crystal	symmetry	system	theory	remark	result	expt.
tetradymite-type Sb2SeTe2	R-3m	-	r2SCAN+D3(BJ)	-	lattice constant a 4.196 Å; lattice constant c 30.39 Å; density 6.211 g/cm³; mean distance to the nearest neighbour 2.982 Å; shortest distance from Sb to its first shell of neighbours 2.976 Å; longest distance from Sb to its first shell of neighbours 3.007 Å	a = 4.188, c = 29.937 Å (302 K, diffraction)
SrAgAsO4	Cmcm	Cr on As's site, in equilibrium with the phases into which the crystal would decompose	r2SCAN with HSE06 band edges	-	formation energy with Fermi level in mid gap 0.64 eV	-
orthorhombic Pt6Pd5Ta	Immm	-	r2SCAN meta-GGA	-	reflectance (450 nm) 64 %; reflectance (550 nm) 66 %; reflectance (633 nm) 69 %; reflectance (650 nm) 69 %	-
cubic ZrRu2Si	Fm-3m	600 K	r2SCAN meta-GGA	-	frequency below which heat is carried (50%) 141 cm-1; frequency below which heat is carried (90%) 225 cm-1	-
monoclinic AgYTeSe	P21	-	r2SCAN+rVV10	-	electron density of states mass 0.70 m_e; effective density of conduction states at 300 K 1.5e+19 per cm³; distance to the next conduction band 0.11 eV; hole mass 0.44 m_e; hole density of states mass 0.44 m_e; effective density of valence states at 300 K 7.2e+18 per cm³	-
monoclinic MgBaSe2	Cm	-	PBEsol+D3(BJ)	-	volume 25.6 Å³ per atom	-
Ag3Cu3Ta2Te8	R3m	-	r2SCAN meta-GGA	-	volume 29.6 Å³ per atom	-
MgGe(PO4)2	C2/m	-	r2SCAN meta-GGA	-	mean on site force constant (Mg) 143 N/m; mean on site force constant (Ge) 437 N/m; mean on site force constant (P) 1032 N/m; mean on site force constant (O) 375 N/m	-
tetragonal Nb3S	I-42m	-	r2SCAN meta-GGA	-	elastic constant (C11) 292 GPa; elastic constant (C12) 143 GPa; elastic constant (C13) 143 GPa; elastic constant (C33) 342 GPa; elastic constant (C44) 84.6 GPa; elastic constant (C66) 102 GPa	-
CuPtTe4	P2/m	-	r2SCAN+rVV10	-	formation energy -0.22 eV per atom	-
Cu2InF8	I422	-	r2SCAN meta-GGA	-	states at the Fermi level 0.42 per eV per atom	-
tetragonal Al3Zn4AgBa2	P-4m2	-	r2SCAN meta-GGA	-	resistivity times mean free path along worst axis 30.8 ×10⁻¹⁶ Ω m²	-
Zn4TeSe3	P-43m	-	a fit to the RPA's screening (on r2SCAN's bands)	-	inverse range of the screening 1.21 Å⁻¹	-
orthorhombic FeZr2Y	Immm	-	r2SCAN meta-GGA	-	states at the Fermi level 0.76 per eV per atom	-
delafossite platinum cobaltate	-	-	r2SCAN+U	-	interband ε2 (0.5 eV) 12; interband ε2 (0.75 eV) 12; interband ε2 (1 eV) 8.3; interband ε2 (1.25 eV) 6.9; interband ε2 (1.5 eV) 5.9; interband ε2 (2 eV) 4.2	-
trigonal BAl3N2P2	P3m1	-	HSE06 hybrid DFT	-	lowest optical phonon at the zone centre (negative if imaginary) -393.2 cm⁻¹	-
orthorhombic AgBa2O3	Immm	-	HSE06 hybrid DFT	-	Young's modulus in HSE06 102 GPa; shear modulus 39 GPa; bulk modulus 84 GPa; shear modulus of the softest plane and direction 27.7 GPa; share of the volume's shrinking that falls along the least compressible direction 20.9 %	-
tetragonal silver hexafluorotitanate (Ag2TiF6)	P42/mnm	-	r2SCAN meta-GGA	-	nearest neighbours (Ti–F) 1.87 Å; nearest neighbours (Ag–F) 2.38 Å	-
orthorhombic CsMgN2H3	Pnma	-	r2SCAN meta-GGA	-	electron density of states mass 0.38 m_e; effective density of conduction states at 300 K 6e+18 per cm³; distance to the next conduction band 0.93 eV; hole mass 2.1 m_e; hole density of states mass 6.3 m_e; effective density of valence states at 300 K 4e+20 per cm³	-
cubic indium monotelluride (InTe)	Fm-3m	-	optB86b-vdW	-	formation energy -0.30 eV per atom	InTe (I4/mcm): formation enthalpy = -17.2 kcal/mol (298 K)
cubic Sc2O3(110)/cubic CsPbF3(110) junction	-	-	r2SCAN+rVV10	-	work of separation 0.86 J/m²; shortest distance across 2.05 Å; interface dipole 0.02 eV	-
monoclinic AgLaTeSe	P21/c	-	r2SCAN+rVV10	-	computed band gap 0.90 eV	-
triclinic CrCa2N3	P-1	p-type carriers	HSE06+SOC	-	Seebeck coefficient at 300 K (doping 1e+18 per cm³) 678 μV/K; Seebeck coefficient at 300 K (doping 1e+19 per cm³) 481 μV/K; Seebeck coefficient at 300 K (doping 1e+20 per cm³) 288 μV/K; Seebeck coefficient at 300 K (doping 1e+21 per cm³) 120 μV/K	-
In0.1429Ga0.1429Zn0.1429O0.5714 glass	-	-	r2SCAN+rVV10	a learned potential made the glass; this method failed its lab check; its conductivities tend to be low	Allen-Feldman thermal conductivity (600 K) 0.876 W/(m K)	-